Within r²SCAN+rVV10 with HSE06 band edges, a film of Fm-3m Au(100) on P4_2/mnm CoF2(110) (remark: this method failed a lab check: a barrier's change between two metals on one substrate) is found to have a barrier height ΦBn of 2.70 eV and a barrier height ΦBp of 2.26 eV.
Experiment gives UAsSe (P4/nmm) a saturation moment per atom of 0.43 μB (4.2 K, spontaneous moment from easy-axis magnetisation). Within DFT-r2SCAN, UAsSe (#129) is found to have a magnetic moment of 0.88 μB per atom.
Within DFT-r2SCAN, ScMn2SiC (#63) is found to have a reflectivity for light of wavelength 450 nm of 44 %, a reflectivity for light of wavelength 550 nm of 49 %, a reflectivity for light of wavelength 633 nm of 50 % and a reflectivity for light of wavelength 650 nm of 49 %.
Within r²SCAN+SOC, PdPtNi2 (#123) is found to have a magnetic moment of 0.61 μB per atom.